First-principles data

r²SCAN+rVV10 run on Th4LaN5 (I4/m, tetragonal) finished: density = 10.89 g/cm³, energy above competing phases = 10 meV/atom, cohesive energy = 7.14 eV/atom, states at Fermi level = 0.41 per eV per atom
HSE06 hybrid DFT run on Er2C2Te (C2/c, monoclinic) finished: formation energy = -0.83 eV/atom
r2SCAN meta-GGA run on Ga4NP2Bi (Pmm2, orthorhombic) finished: lowest optical phonon at the zone centre (negative if imaginary) = 45.13 cm⁻¹
r²SCAN+rVV10 run on La6Bi3SbSe2 (C2/m) finished: elastic constant (C46) = 20.8 GPa
r²SCAN+rVV10 shifted to the HSE06 gap run on C17H17N3O2S (P21, monoclinic) finished: refractive index at long wavelengths = 1.74, electronic permittivity = 3.01, refractive index at 589 nm = 1.78, birefringence at long wavelengths = 0.121, birefringence at 589 nm = 0.135, Abbe number = 25
the RPA on the volume (on PBEsol's orbitals) run on Na2BeO2 (Ibam) finished: volume by the RPA = 10.18 Å³ per atom [measured: Na2BeO2 (P21): volume 11.89 Å³/atom (diffraction)]
r2SCAN meta-GGA run on K2MoO6Se (P21/c, monoclinic) finished: hole Frohlich coupling = 11.4, mean longitudinal polar phonon = 36 meV
r2SCAN meta-GGA run on RaSrLuBiO6 (Pc) finished: quadrupole coupling size (Bi) = 20.4 MHz, highest NQR line (Bi) = 3.22 MHz
HSE06 hybrid DFT run on InAu6 (P4/mmm, tetragonal) finished: lowest optical phonon at the zone centre (negative if imaginary) = 45.82 cm⁻¹
r2SCAN meta-GGA run on Ga2SiSe (I-42d, tetragonal) finished: elastic constant (C11) = 98.0 GPa, elastic constant (C12) = 48.9 GPa, elastic constant (C13) = 45.0 GPa, elastic constant (C33) = 103 GPa, elastic constant (C44) = 47.4 GPa, elastic constant (C66) = 50.2 GPa
r²SCAN with HSE06 band edges run on SnBiSbO6 (P-31c, trigonal), Sn monovacancy (remark: further charges may be stable) finished: zero phonon line (electron capture at charge -3) = 2.46 eV, relaxation energy (electron capture at charge -3) = 1.28 eV, mean phonon energy (electron capture at charge -3) = 43 meV, lower bound on the Huang Rhys factor (electron capture at charge -3) = 29.9, classical barrier to nonradiative capture (electron capture at charge -3) = 0.27 eV, emission peak if radiative (electron capture at charge -3) = 1.17 eV
DFT (PBEsol) run on CdZn2Te3 (Cc), +1.5% biaxial strain in the (001) plane (remark: doubtful) finished: static dielectric constant = 12.1
r²SCAN with spin–orbit coupling run on Nb3TeI7 (P3m1, trigonal), mobile holes (h⁺) (remark: The undoped crystal's own electrons and holes change the coefficient by 10 μV/K or more up to 10¹⁹ per cm³ at 600 K and up to 10²⁰ at 900 K, and the second set's often at heavier doping and lower temperature too. Those values, of which some even have their sign reversed, hang on the gap, and on giving electrons and holes the same relaxation time. r2SCAN usually makes a gap too narrow. HSE06 gives these bands a gap of 1.08 eV) finished: Seebeck coefficient at 300 K (doping 1e+18 per cm³) = 617 μV/K, Seebeck coefficient at 300 K (doping 1e+19 per cm³) = 422 μV/K, Seebeck coefficient at 300 K (doping 1e+20 per cm³) = 246 μV/K, Seebeck coefficient at 300 K (doping 1e+21 per cm³) = 118 μV/K
DFT (PBEsol) run on antifluorite Mg2Si, uniaxial strain ∥ [111]: +2% finished: lowest optical phonon at the zone centre (negative if imaginary) = 250.4 cm⁻¹
r²SCAN+rVV10 with HSE06 band edges run on SrHfO3(001) (Pnma)/MnF2(100) (P42/mnm) stack finished: valence offset (film less substrate) = -0.99 eV, conduction offset (film less substrate) = -0.06 eV
r²SCAN+rVV10 run on CdRbBr3 (Pnma, orthorhombic) finished: energy above hull = 0.0 meV/atom, cohesive energy = 2.78 eV/atom, density = 4.73 g/cm³ [measured: density 4.68 g/cm³ (NH4CdCl3 type)]
r2SCAN meta-GGA run on Sc4IrPd2Zn (R-3m) (remark: metallic, and in good metals electrons carry most of the heat) finished: bulk over shear modulus = 2.57, longitudinal sound speed = 4.87 km/s, transverse sound speed = 2.46 km/s, mean sound speed = 2.76 km/s, Debye temperature = 316 K, minimum lattice thermal conductivity = 0.80 W/(m K)
r2SCAN meta-GGA run on AgPd9Hf2 (P4/mmm, tetragonal) finished: mean interband ε2 from 800 to 2500 nm = 23
DD-RSH-CAM run on AlGa3N4 (P-43m, cubic), uniaxial strain ∥ [001]: -0.8% finished: calculated band gap = 4.08 eV [measured: Al0.25Ga0.75N (alloy): optical gap 4.2 eV (film, nanostructure, 10 K, approximate absorption edge, waveguide layer in GaN quantum dot heterostructure, photoluminescence excitation)]
DFT (PBEsol) run on α-cristobalite SiO2 (P41212), +1% biaxial strain in the (001) plane finished: lowest optical phonon at the zone centre (negative if imaginary) = 38.43 cm⁻¹
EV93 run on Hf3TiRh4Sb4 (P-43m) finished: birefringence (extraordinary less ordinary index) = 0.000
r²SCAN+rVV10 run on amorphous Si0.87Al0.13OxNy (N/(N+O) = 0.76) (remark: a learned potential made the glass; this method failed its lab check; its conductivities tend to be low) finished: Allen-Feldman thermal conductivity (600 K) = 1.72 W/(m K)
r2SCAN meta-GGA run on CrB-type RuTh finished: reflectance (450 nm) = 57 %, reflectance (550 nm) = 59 %, reflectance (633 nm) = 59 %, reflectance (650 nm) = 60 %
r2SCAN meta-GGA run on Sn3Mg6Sr2 (P-62m, hexagonal) finished: reflectance (450 nm) = 59 %, reflectance (550 nm) = 54 %, reflectance (633 nm) = 50 %, reflectance (650 nm) = 50 %